{"formula": "Tl8YBi7O16", "sg": "P2, #3", "xc": "DFT (r2SCAN)", "energy of formation [eV/atom]": -1.19}
{"formula": "ScGa5As", "sg": "Cmcm", "xc": "DFT (r2SCAN)", "energy of formation [eV/atom]": -0.38}
{"formula": "LaNiSi2", "sg": "R-3m, #166", "xc": "DFT (r2SCAN)", "energy of formation [eV/atom]": -0.80}
{"formula": "GaZr3Te3", "sg": "P21/m, #11", "xc": "DFT (r2SCAN)", "energy of formation [eV/atom]": -0.92}
{"formula": "V4MnRh5", "sg": "P4/mmm, #123", "xc": "DFT (r2SCAN)", "energy of formation [eV/atom]": -0.42}
{"formula": "TiBi2", "sg": "Fddd, #70", "xc": "DFT (r2SCAN)", "energy of formation [eV/atom]": -0.16}
{"formula": "BiSeI", "sg": "Pnma", "measured": "formation enthalpy = -103 kJ/mol (at 298 K, by electromotive force measurements)", "xc": "revTPSS", "energy of formation [eV/atom]": -0.46}
{"formula": "VO2(M)", "measured": "formation enthalpy = -342 kcal/mol for V2O4 (298 K)", "xc": "r²SCAN+U", "energy of formation [eV/atom]": -2.46}
{"formula": "WAgCoCu", "sg": "F-43m, #216", "xc": "RPA@PBEsol", "remark": "doubtful: it includes the strain energy of another functional's geometry", "energy of formation [eV/atom]": 0.63}
{"formula": "Ba4MgScRuMoO12", "sg": "Pmmn, #59", "xc": "r²SCAN+U+rVV10", "energy of formation [eV/atom]": -2.88}
{"formula": "Ti3Co2Si3", "sg": "Cmcm, #63", "xc": "r²SCAN+rVV10", "remark": "doubtful: it includes the strain energy of another functional's geometry", "energy of formation [eV/atom]": -0.76}
{"formula": "TiPt8", "sg": "I4/mmm, #139", "xc": "r²SCAN-L", "energy of formation [eV/atom]": -0.45}